First-principles data

Crystal  Symmetry  Case  Functional  Mean atomic volume [Å³/atom]  lab value
NiBe2  I4/mmm  -  r2SCAN meta-GGA  8.5  -
Ni2In-type Rb2S  P63/mmc  -  r2SCAN+rVV10  31.6  Rb2S (Fm-3m): volume 37.31 Å³/atom (diffraction)
Sc6InSnC2  Fm-3m  uniaxially strained by +1% along [110]  MACE-MPA-0 (machine-learned potential)  18.7  -
In2GaAlP4  Pc  -  r2SCAN meta-GGA  22.9  -
RuO2  P42/mnm  -  r2SCAN meta-GGA  10.4  volume 10.45 Å³/atom (diffraction)
B2 YMg  Pm-3m  -  r2SCAN meta-GGA  27.7  volume 27.65 Å³/atom (diffraction)
LaCeSi2  Pmc21  -  r2SCAN meta-GGA  25.2  -
KEuPO4  P21/m  -  r2SCAN+rVV10  15.6  KEuPO4 (Pnma): volume 14.10 Å³/atom (diffraction)
KLiHgS2  P3m1  -  r2SCAN+rVV10  23.0  -
Co3IrN  Pm-3m  -  r2SCAN meta-GGA  10.7  -
MnH2CPO6  C2/m  -  r2SCAN+U  10.5  -
Bi2CoFeO6  Pmn21  -  r2SCAN+U  13.3  -
Ga2AlN3  P3m1  +2% equibiaxial strain in (0001)  GGA-PBEsol  11.4  -
Lu2TeO6  P42/mnm  -  GGA-PBE  13.4  -
Rb4LiSiO4  I-4  -  GGA-PBE  38.4  -
trirutile Cr2WO6  -  -  r2SCAN+U  10.4  volume 10.28 Å³/atom (diffraction)
Rh2BiAs  Pmn21  -  GGA-PBEsol  17.6  -
Nb2ZrMoO8  Pmm2  uniaxially strained by +3% along [010]  GGA-PBEsol  10.4  -
La5V4N10  I4/mmm  -  GGA-PBE  13.9  -
CaInSe2  P4/nmm  -  GGA-PBEsol  25.1  -
LaMgBN  P4/nmm  -  GGA-PBEsol  15.4  -
Mg3TeS2  P42/mnm  -  r2SCAN meta-GGA  27.1  -
TlAuSe  Cmcm  -  vdW-DF-cx  27.6  -
LaRhGe  Pnma  -  r2SCAN meta-GGA  20.4  -
ScAl2B6  P6/mmm  -  r2SCAN meta-GGA  8.9  -
Cs3Cd8Sn  I-4m2  -  r2SCAN meta-GGA  34.3  -
cubic SrF2  Fm-3m  under 12 GPa pressure  DFT-LDA  13.6  SrF2 (Fm-3m) at ambient pressure: volume 16.26 Å³/atom (diffraction)
Ni2MnFeO6  R3  -  r2SCAN+U  9.6  -
WSe2  R3m  -  r2SCAN+D4  21.8  WSe2 (P63/mmc): volume 20.15 Å³/atom (diffraction)
T′-Nd2CuO4  I4/mmm  -  r2SCAN+rVV10  13.5  volume 13.45 Å³/atom (20 K, diffraction)
Rb5Ba2O  I-4m2  -  r2SCAN+rVV10  69.5  -
TiO2  P3221  +0.8% equibiaxial strain in (0001)  Buckingham (force field)  21.5  unstrained TiO2 (P42/mnm): volume 10.38 Å³/atom (diffraction)